When MnTiO3 (R-3, 298 K) is measured, the formation enthalpy is -1360 kJ/mol.
When TiCu4 (Pnma) is measured, the formation enthalpy is -28 kJ/mol.
Researchers measured CaTaN2 (R-3m, powder) and found that its formation enthalpy is -644 kJ/mol.
When BaSiO3 (P212121) is measured, the formation enthalpy is -1620 kJ/mol.
Researchers measured Fe2B (I4/mcm, at 298 K) and found that its formation enthalpy is -67 kJ/mol.
When TaC0.996 (Fm-3m) is measured, the formation enthalpy is -148 kJ/mol.
When AuSn4 (Aea2) is measured, the formation enthalpy is -40 kJ/mol.
When ZrIn2 (I41/amd, 298 K) is measured, the formation enthalpy is -115 kJ/mol.